Computed values

Formula  Space group  System  measured  Functional  Remark  Result
RbCmS2  P6_3/mmc  -  -  r²SCAN+rVV10  -  Rb 4p orbital occupancy per atom 6.0; occupied Rb 4p band centre relative to the VBM -10.30 eV; Cm 6d orbital occupancy per atom 1.8; Cm 5f orbital occupancy per atom 7.1; occupied Cm 5f band center relative to the VBM -2.02 eV; S 3p orbital occupancy per atom 4.8
V6FePd  Pm-3  -  -  DFT-r2SCAN  -  average volume of vanadium atoms by Bader partitioning 11.5 Å3; average volume of iron atoms by Bader partitioning 16.4 Å3; average volume of palladium atoms by Bader partitioning 19.7 Å3
YMn3B2  P6/mmm  -  -  DFT-r2SCAN  -  volume-normalised absorption cross-section of a small spherical particle in water over 400–700 nm 16 μm²/μm³; volume-normalised absorption cross-section of a small spherical particle in water over 700–1350 nm 6.0 μm²/μm³
Ba2HfSe2S2  I4/mmm  -  -  r²SCAN+rVV10 and r²SCAN  -  frequency of the most intense IR-active phonon 355 cm⁻¹; absolute infrared intensity of the most intense band 1947 km/mol; total infrared absorption intensity 4315 km/mol; maximum polar LO phonon wavenumber 413 cm⁻¹
PbTi7O16  P1  -  -  r²SCANh  -  calculated bandgap 3.4 eV
SrAg2In  Pnma  -  -  DFT-r2SCAN  -  mass per unit volume 6.86 g/cm^3; E_compound − E_competing phases 41 meV per atom; crystal binding energy relative to isolated atoms 2.80 eV atom⁻¹; density of states at the Fermi energy 0.33 per eV per atom
Nb2MoO6  C2/m  -  -  r²SCAN+U  -  linear pressure coefficient of Eg -4.7 meV/GPa; calculated band gap volume deformation potential 0.98 eV; calculated direct band gap deformation potential ∂Eg,dir/∂ln V 0.48 eV; log-log slope of magnetic moment versus volume 0.50; K 206 GPa
AlGaN2  P-3m1  -  -  DFT-r2SCAN  -  calculated bandgap 2.3 eV
WPt4  I4/m  -  -  PET-OMAD-S (machine-learned potential)  -  bulk modulus B0 280 GPa
Na3HfV2S6  C2/m  -  -  DFT-r2SCAN  -  energy above hull (E_hull) 0.0 meV per atom; crystal binding energy relative to isolated atoms 4.59 eV atom⁻¹; mass per unit volume 3.98 g/cm^3; ΔEf with SOC -1.535 eV atom⁻¹
CaBi2F12  P-1  -  -  r²SCAN+rVV10 and r²SCAN  -  Fröhlich polaron constant α of conduction electrons 5.51; mean longitudinal optical phonon energy 36 meV
La3Ag3Al8  Immm  -  -  DFT-r2SCAN  -  reflectance at a wavelength of 450 nm 62 %; reflectance at a wavelength of 550 nm 61 %; reflectance at a wavelength of 633 nm 59 %; reflectance at a wavelength of 650 nm 59 %
K2UNpS4  P2/m  -  -  DFT-HSE06  -  calculated minimum direct band gap 0.68 eV
Ta3NbS6  P6_322  -  -  DFT-r2SCAN  -  dNN(Ta–S) 2.47 angstrom; dNN(Nb–S) 2.52 angstrom
W0.5Fe0.5  Im-3m  random alloy  -  DFT-r2SCAN  -  average W–W nearest-neighbor distance 2.66 angstrom; avg. NN spacing (W–Fe) 2.63 angstrom; average Fe–Fe nearest-neighbor distance 2.58 angstrom
SrEu2SbI3  P4/mmm  -  -  r²SCAN+rVV10  -  electric field gradient (EFG) Vzz at strontium nuclei -7.08 ×10²¹ V/m²; asymmetry parameter of the electric field gradient at Sr 0.00; magnitude of e²qQ/h at the Sr site 52.2 MHz; frequency of the uppermost Sr NQR line 8.70 MHz; electric field gradient (EFG) Vzz at europium nuclei -15.4 ×10²¹ V/m²; asymmetry parameter of the electric field gradient at Eu 0.03
36H-SiC  -  -  SiC (3C (zinc blende), F-43m): highest zone-centre phonon 797.5 cm⁻¹ (292 K, FTIR reflectance)  DFT-r2SCAN  without LO-TO splitting  top zone-centre optical mode 972 cm⁻¹
YRh2Zn10  Fmmm  -  -  DFT-r2SCAN  -  dNN(Rh–Zn) 2.55 angstrom; minimum Zn–Zn interatomic distance 2.56 angstrom; dNN(Y–Zn) 3.01 angstrom
CaSeO4  Cmce  (110) surface plane, terminated by O over O and CaSe, from the bulk band edges  -  DFT-HSE06  -  E_vac − E_CBM 3.3 eV
RuCu3Al6  P3m1  +1.2% [1-100]/[0001] shear strain  -  DFT-r2SCAN  -  DOS within ~0.2 eV of EF 0.194 states/eV per atom; energy difference ΔE with respect to the unstrained lattice 0.528 meV per atom; shearing stress 0.947 GPa
Ca3CdHf4O12  R3  -  -  DFT-r2SCAN  -  elastic shear modulus 62 GPa; Young modulus 162 GPa
amorphous Y40Al35Si25 oxide  -  -  -  a learned potential  -  ρ_mass 3.767 g/cm^3; atomic number density 76.307 atoms/nm³; coordination number averaged over all cations 5.142
HfRh4Zn2Sn  P4/mmm  -  -  DFT-HSE06  -  calculated bandgap 0.0 eV
La2CuAu3  Pmm2  -  -  DFT-r2SCAN  -  enthalpy of formation -0.7 eV atom⁻¹